crystal & space group & case & theory & result & measured \\
\hline
MoRu4Ni3 & Pmm2 & - & r2SCAN & lattice constant a 2.698 Å; unit cell dimension b 8.347 Å; lattice constant c 4.518 Å; density ρ 11.04 g cm⁻³; mean distance to the closest neighbouring atom 2.564 Å; Ru–neighbour distance averaged over the 12 closest atoms 2.624 Å & - \\
SnCdPSb & I2$_1$2$_1$2$_1$ & - & r2SCAN & lattice constant a 6.172 Å; unit cell dimension b 6.298 Å; lattice constant c 12.32 Å & - \\
Ir$_2$Si & Pnma & substitutional Cu on the Si site, 12.5% Cu & r2SCAN & lattice constant a 5.256 Å; unit cell dimension b 3.998 Å; lattice constant c 7.663 Å; average distance from the dopant site to its 7 nearest neighbors 2.537 Å; relative change in volume per atom -0.210 % & - \\
SbO$_2$ & Pna2$_1$ & - & HSE06 & lattice constant a 5.458 Å; unit cell dimension b 4.839 Å; lattice constant c 11.831 Å & a = 5.436, b = 4.81, c = 11.76 Å (diffraction, on the paper's own axes) \\